Simulation summary

When monoclinic La$_{2}$Na$_{3}$S$_{6}$Ti (space group C2/m) is calculated with HSE06, the calculated direct gap E$_{g}$^dir is 2.28 eV. When monoclinic BaBi$_{2}$F$_{8}$ (space group C2/m) is calculated with HSE06, the calculated direct gap E$_{g}$^dir is 5.81 eV, the calculated band gap with SOC is 4.95 eV and the calculated direct band gap with SOC is 4.98 eV. When monoclinic CuO$_{2}$Rb$_{3}$ (space group P2$_{1}$/c) is calculated with HSE06, the calculated direct gap E$_{g}$^dir is 3.00 eV, the calculated band gap with SOC is 3.00 eV, the ρ$_{calc}$ is 4.06 g/cm^3 and the E$_{hull}$ (compound itself excluded from the hull) is -75 meV atom⁻¹. When monoclinic Mg$_{3}$N$_{6}$TiZr$_{2}$ (space group C2/m) is calculated with r2SCAN, the calculated direct gap E$_{g}$^dir is 1.33 eV. We ran r2SCAN on Gd2GeWO8 (space group I-4) and found that its calculated direct gap E$_{g}$^dir is 3.67 eV and its calculated band gap with SOC is 3.45 eV. When monoclinic F$_{7}$HfLa (space group P2$_{1}$) is calculated with HSE06, the calculated direct gap E$_{g}$^dir is 9.29 eV, the calculated band gap with SOC is 9.24 eV and the calculated direct band gap with SOC is 9.26 eV. We ran HSE06 on triclinic C$_{12}$H$_{8}$Br$_{2}$CuN$_{2}$O$_{5}$ (space group P-1) and found that its calculated direct gap E$_{g}$^dir is 3.86 eV. When monoclinic AsBa$_{4}$I$_{2}$N (space group P2/m) is calculated with r2SCAN+rVV10, the calculated direct gap E$_{g}$^dir is 1.16 eV and the calculated band gap with SOC is 1.14 eV. When rhombohedral As$_{2}$CdK$_{4}$ (space group R-3m) is calculated with HSE06, the calculated direct gap E$_{g}$^dir is 1.33 eV and the calculated band gap with SOC is 1.23 eV. We ran HSE06 on Ag3GaS3 (space group P21/c) and found that its calculated direct gap E$_{g}$^dir is 1.51 eV and its calculated band gap with SOC is 1.31 eV. We ran HSE06 on monoclinic Li$_{3}$PaSe$_{6}$Sn$_{2}$ (space group C2/m) and found that its calculated direct gap E$_{g}$^dir is 1.65 eV, its calculated band gap with SOC is 1.41 eV and its calculated direct band gap with SOC is 1.48 eV. When orthorhombic Al$_{4}$BaO$_{7}$ (space group Pnma) is calculated with HSE06, the calculated direct gap E$_{g}$^dir is 5.54 eV and the calculated band gap with SOC is 5.55 eV. We ran HSE06 on monoclinic LaO$_{24}$Sb$_{2}$W$_{4}$Y$_{5}$ (space group P2) and found that its calculated direct gap E$_{g}$^dir is 2.83 eV. When tetragonal Ba$_{2}$Lu$_{2}$O$_{5}$ (space group P4/mmm) is calculated with GW (G0W0@r2SCAN), the calculated direct gap E$_{g}$^dir is 3.80 eV, the quasi-particle pole strength at the valence band top is 0.76, the Z factor at the conduction band edge is 0.83, the calculated band gap with SOC is 3.75 eV and the calculated direct band gap with SOC is 3.80 eV. We ran PBE on KInSe2 (space group C2/c) and found that its calculated direct gap E$_{g}$^dir is 1.46 eV. Experimentally, KInSe2 (C2/c) has an optical gap of 2.71 eV (at an unstated temperature, from a Tauc plot of absorption, on a film). When Cs3AgCa2F9 (space group C2/m) is calculated with HSE06, the calculated direct gap E$_{g}$^dir is 2.61 eV.